Calculated properties

At the SCAN level, LaRhBC (P4/nmm) shows a DOS within ~0.4 eV of EF of 0.600 states/eV per atom.
At the WC level, PtAu (R-3m) shows a DOS within ~0.2 eV of EF of 0.611 states/eV per atom and a ⟨vF⟩ of 6.288 10⁵ m/s.
At the r²SCAN level, FeAl2B2 (P4/mbm) shows a Fe 3d PDOS at EF (states/eV/Fe atom) of 0.77, an Al 3p PDOS at EF (states/eV/Al atom) of 0.040 and a B 2p PDOS at EF (states/eV/B atom) of 0.25.
At the r²SCAN level, NiRuGa2 (P4/mmm) shows a formation energy of -0.39 eV per atom.
At the r²SCAN with spin–orbit coupling level, Ge8Se7S (P-1) (remark: The undoped crystal's own electrons and holes change the coefficient by 10 μV/K or more up to 10¹⁸ per cm³ at 900 K, and the second set's often at heavier doping and lower temperature too. Those values hang on the gap, and on giving electrons and holes the same relaxation time. r2SCAN usually makes a gap too narrow. HSE06 gives these bands a gap of 1.39 eV) shows a σ/τ (undoped, best-conducting axis, 600 K) of 0.00054 ×10¹⁸ per Ω m s, a σ/τ (undoped, best-conducting axis, 900 K) of 0.030 ×10¹⁸ per Ω m s, a σ2/τ (undoped, 600 K) of 0.00017 ×10¹⁸ per Ω m s, a σ2/τ (undoped, 900 K) of 0.013 ×10¹⁸ per Ω m s, an electrical conductivity divided by relaxation time (undoped, third-best conducting axis, 600 K) of 0.00012 ×10¹⁸ per Ω m s and an electrical conductivity divided by relaxation time (undoped, third-best conducting axis, 900 K) of 0.0088 ×10¹⁸ per Ω m s.
According to HSE, CuCr2O7·2H2O (P21/c) has a calculated minimum direct band gap of 3.51 eV.
At the r²SCAN level, ZrNiGe2 (P4/nmm) shows a formation energy of -0.59 eV per atom.
At the r²SCAN+rVV10 level, CuC6O4N8H4 (P-1) shows a slope of Eg versus pressure of -37.2 meV/GPa, a calculated ∂Eg/∂(ln V) of 0.88 eV, a calculated volume deformation potential of the minimum direct band gap of 0.87 eV, a logarithmic volume derivative of the magnetic moment of 0.08 and a bulk modulus of 23.6 GPa.
According to r²SCAN, InSiP3 (Pnma) has a centroid of the In-projected phonon DOS of 101 cm⁻¹, a centroid of the Si-projected phonon DOS of 346 cm⁻¹ and a centroid of the P-projected phonon DOS of 295 cm⁻¹.
According to HSE, H at an interstitial site in Sr6Y2Ga4O15 (C2) has a (+1/-1) charge transition level above the VBM of 3.84 eV and a (+1/-1) charge transition level below the CBM of 1.39 eV.
According to r²SCAN+rVV10, Cd2ZnCl6 (C2/c) has an average net Bader charge per Cd atom of 1.21 e, an average net Bader charge per Zn atom of 1.20 e and an average net Bader charge per Cl atom of -0.60 e.
According to r²SCAN+U, Fe5Si3O12 (Cc) has a stiffness coefficient c44 of 77.0 GPa, a stiffness coefficient c55 of 62.1 GPa, a stiffness coefficient c66 of 61.4 GPa, a stiffness coefficient c15 of 1.2 GPa, a stiffness coefficient c25 of 1.0 GPa and a stiffness coefficient c35 of 2.0 GPa.
According to GGA-PBEsol, Sc2SSe2 (C2/m) has a V/N of 22.2 Å³/atom.
According to r²SCAN, TiCo5Al4 (P4/mmm) has a shear elastic modulus of 123 GPa, an elastic modulus (E) of 301 GPa, a Poisson coefficient of 0.22, a mass per unit volume of 6.35 g cm⁻³, a bulk modulus of 178 GPa and an elastic anisotropy (universal index) of 0.14.
At the r²SCAN level, Ca2AlGe2 (C2/m) shows a stiffness coefficient c11 of 67.3 GPa, a stiffness coefficient c12 of 42.3 GPa, a stiffness coefficient c13 of 23.3 GPa, a stiffness coefficient c22 of 90.4 GPa, a stiffness coefficient c23 of 27.5 GPa and a stiffness coefficient c33 of 119 GPa.
According to HSE06+BSE, NaS (Cmce) has a binding energy of the lowest Q = 0 exciton of 1.299 eV.
At the r²SCAN level, a (001) slab of BaB4O7 (Pnma) (outermost layer BaB2O3 (out of BaB4O3), subsurface 2 B (out of BaB4O3), 4 O, 4 O, BaB4O3 and BaB4O3) shows a surface relaxation Δz of the outer Ba atoms (relative to the slab center, outward positive) of -0.23 Å and a surface relaxation Δz of the outer B atoms (relative to the slab center, outward positive) of -0.36 Å.
At the r²SCAN level, Hf3Pd4Si4 (Immm) shows a magnetization M of 0.00 μB/atom.
According to r²SCAN+U, Sr8Cu4(NO4)(AsO4)7 (Pm) has a mass per unit volume of 4.25 g cm⁻³ and a formation energy ΔEcp relative to the most competing phases of 45 meV atom⁻¹.
According to r²SCAN+rVV10, a nanosheet of MnNb2S6 (C2/m) (N = 2 layers) (remark: not the ground state) has a cleavage energy of 0.37 J/m².
According to PET-MAD-S 1.6 (machine-learned potential), epsilon1-Cu3Ge (Pmmn) (+1% uniaxial strain along [100]) has a V/N of 12.3 Å³/atom.
According to r²SCAN+rVV10, SrO-terminated SrTiO3(001) with a Rh(001) overlayer has an interfacial distance of 2.34 Å.
At the HSE level, chalcostibite-type CuSbSe2 (remark: doubtful: it includes the strain energy of another functional's geometry) shows a formation energy of -0.28 eV per atom. In the lab, it shows a formation enthalpy of -98.4 kJ/mol (at 298 K, by electromotive force measurements).
According to r²SCAN, K2CuP4O12 (Cc) has an E above hull of 0.0 meV atom⁻¹, a cohesive energy per atom of 5.04 eV per atom and a mass per unit volume of 2.92 g cm⁻³. Experimentally, it has a density of 2.91 g/cm³ (single crystal, X-ray diffraction).
According to r²SCAN, Ca2AgGa2 (C2/m) has a plasma frequency of 2.97 eV, a r.m.s. Fermi speed of 3.96 ×10⁵ m/s, an electrical resistivity times electron MFP of 24.1 ×10⁻¹⁶ Ω m², a min. plasma freq. of 2.31 eV, a largest intraband plasma frequency of 3.60 eV and a ρλ product along the best axis of 17.2 ×10⁻¹⁶ Ω m².
At the r²SCAN level, the 121Sb Mössbauer spectrum of Sb6O13 (P21/m) shows a site-averaged isomer shift δIS (rel. to InSb) of 2.49 mm/s.
At the r²SCAN+U level, Cu2FeSc2O6 (P2/m) shows a K0 of 167 GPa.
According to r²SCAN, LaNi2Sn2 (P21/m) has a CIE 1976 lightness of 72, an a* coordinate in CIELAB color space of 0.00, a CIELAB b* of 4 and a chroma (C*ab) of 4.
At the r²SCAN+rVV10 level, PbCeBr6 (R-3) shows a V/N of 34.5 Å³/atom.
According to r²SCAN, KVO2(SeO4)·H2O (P21/c) has a Pugh's ratio B/G of 2.00, a P-wave velocity VP of 4.50 km s⁻¹, a vt of 2.46 km s⁻¹, an average sound speed v_avg of 2.75 km s⁻¹, a ΘD of 353 K and a minimum lattice thermal conductivity of 0.98 W/(m K).
At the r²SCAN level, TiNiGa (P-62m) (-1% biaxial strain in the (10-10) plane) shows a min. optical phonon freq. at Γ (imag. as negative) of 129.3 cm⁻¹.
According to r²SCAN+U, SrCo3O6 (C2/m) has a 3d orbital population per Co atom (occupied states) of 7.1, an occupied Co 3d band center relative to the valence band maximum of -2.41 eV, a 2p orbital population per O atom (occupied states) of 5.0 and an occupied O 2p band center relative to the valence band maximum of -3.12 eV.